Computed values

BaLaF5 (C2/c, monoclinic) / r²SCAN / computed VBM–CBM gap: 7.49 eV
K3CdB5O10 (P21/c, monoclinic) / RPBE (remark: it relaxed far from the starting structure) / computed VBM–CBM gap: 3.62 eV
Sn2Se3S (C2) / HSE / computed VBM–CBM gap: 2.34 eV
rocksalt hafnium nitride / HSE03 / computed VBM–CBM gap: 0.00 eV; vs measured: band gap = 0 eV (a metal, no gap)
Mg2HgO3 (C2/c) / MVS / computed VBM–CBM gap: 0.81 eV
ordered K0.5Na0.5Sr4SnSe3S (Pmmn, orthorhombic) / r²SCAN / computed VBM–CBM gap: 1.09 eV
ordered CuGa0.5Al0.5Se2 (I-4, tetragonal) / HSE / computed VBM–CBM gap: 1.79 eV; vs measured: CuGa0.5Al0.5Se2 (alloy): band gap = 2.21 eV (single crystal, 10 K, from A exciton series, wavelength-modulated reflectivity)
RuCo6Ni2 (Immm) / r²SCAN / computed VBM–CBM gap: 0.00 eV
LaBiO2Te (P21/m, monoclinic) / WC / computed VBM–CBM gap: 1.40 eV
Sm5Ru19P12 (P-62m, hexagonal) / r²SCAN (remark: 4f levels left out) / computed VBM–CBM gap: 0.00 eV
ordered Nb0.5Ta0.5S1.5Te0.5 (P3m1, trigonal) / HSE06+D3(BJ) / computed VBM–CBM gap: 0.00 eV
Ca2MgAu4Al3 (P-4m2) / r²SCAN / computed VBM–CBM gap: 0.00 eV
KSeH (P21/m, monoclinic) / r²SCAN+rVV10 / computed VBM–CBM gap: 3.26 eV
CdIr2Se4 (Fd-3m, cubic) / DD-r²SCANH with spin-orbit coupling / computed VBM–CBM gap: 1.39 eV
In3P2Sb (Cm, monoclinic) / AM05 / computed VBM–CBM gap: 0.00 eV
AlMoCo10 (R-3) / PBEsol+DMFT / computed VBM–CBM gap: 0.00 eV